First-principles data

[HSE12s] monoclinic Sr3In2As4(110) surface (C2/m, No. 12), 12.1 Å thin film: calculated band gap Eg = 1.41 eV
[HSE06 hybrid DFT] tetragonal Zr8Pt2CuNi (I4/mmm, No. 139): calculated band gap Eg = 0.00 eV
[G0W0 from HSE06] hexagonal CaZnOS (calcium zinc oxysulfide) (P63mc, No. 186), geometry: r2SCAN: calculated band gap Eg = 4.81 eV [measured: band gap 3.7 eV (hexagonal)]
[HSE06 hybrid DFT] orthorhombic NaCuS2 (Pnnm, No. 58): calculated band gap Eg = 1.40 eV
[HSE06 hybrid DFT] monoclinic FeP2O6 (C2/c, No. 15): calculated band gap Eg = 3.97 eV
[HSE06 hybrid DFT] full-Heusler Co2FeGa: calculated band gap Eg = 0.00 eV [measured: band gap 0 eV (metallic, no gap)]
[DFT-LDA] tetragonal YSi2 (yttrium disilicide) (I4/mmm, No. 139): calculated band gap Eg = 0.00 eV [measured: YSi2 (phase not stated): band gap 0 eV (metallic, no gap)]
[PBEsol+DMFT] Ti5Ga (Cmmm): calculated band gap Eg = 0.00 eV
[HSE06 hybrid DFT] orthorhombic BaCu2TiS4 (I222, No. 23): calculated band gap Eg = 1.70 eV
[HSE06 hybrid DFT] monoclinic C14H9BrO3S (P21, No. 4): calculated band gap Eg = 2.75 eV
[HSE06+D3(BJ)] CH3I (P21/c): calculated band gap Eg = 4.40 eV
[MVS] triclinic Ti2Mo8AlNi (P-1, No. 2), external pressure of 9 GPa: calculated band gap Eg = 0.00 eV
[HSE06 hybrid DFT] monoclinic Eu2YbSbO6 (P21/c, No. 14): calculated band gap Eg = 0.96 eV
[HSEsol] rhombohedral GeAs2Te4 (R-3m, No. 166): calculated band gap Eg = 0.45 eV
[DSH] trigonal InAl2N3 (P3m1, No. 156): calculated band gap Eg = 2.67 eV
[HSE06 hybrid DFT] VAsO2Cl (P21/m): calculated band gap Eg = 3.78 eV
[HSE06+D3] cubic GaV4S8: calculated band gap Eg = 0.88 eV [measured: band gap 0.26 eV (cubic lacunar spinel, single crystal, 300 K, infrared reflectivity)]
[DFT (PBEsol)] hexagonal Hf4MgN2Se (P-6m2, No. 187): calculated band gap Eg = 0.00 eV
[HSE06 hybrid DFT] trigonal CsHo(SeO4)2 (P-3, No. 147) (remark: 4f levels left out): calculated band gap Eg = 6.24 eV
[DFT (PBEsol)] cubic AlAs (aluminium arsenide) (Pa-3, No. 205): calculated band gap Eg = 0.34 eV [measured: AlAs (cubic, F-43m): band gap 2.16 eV (indirect)]
[GW (G0W0 from PBEsol)] h-boron nitride, biaxial ε∥ = -3%, (0001) plane: calculated band gap Eg = 5.41 eV [measured: unstrained BN (hexagonal, P63/mmc): band gap 6.5 eV (approximate)]
[r2SCAN meta-GGA] hexagonal Au2Zn3Sn2 (P63/mmc, No. 194): calculated band gap Eg = 0.00 eV
[r2SCAN meta-GGA] rhombohedral La3Zr3Pd8 (R3, No. 146), in the La3Y3Pd8 lattice: calculated band gap Eg = 0.00 eV
[r2SCAN meta-GGA] La5Rh2Au5 (C2/m): calculated band gap Eg = 0.00 eV